Simulation summary

[PET-MAD-S 1.6+D3(BJ) (machine-learned potential)] half-Heusler HfPdSn: volume per atom = 20.7 Å^3/atom [lab value: volume = 20.83 Å³/atom (diffraction)]